DFT results

| Formula | Symmetry | Case | experiment | Method | Atomic volume [Å³ per atom] |
|---|---|---|---|---|---|
| monoclinic C6H7N3O3 | #14 | biaxially strained by -0.8% in the (001) plane | unstrained C6H7N3O3 (P21/c): volume 9.46 Å³/atom (173 K, diffraction) | rVV10 | 8.9 |
| trigonal Ag2BaMgO8Ta2 | #147 | - | - | N12 | 14.4 |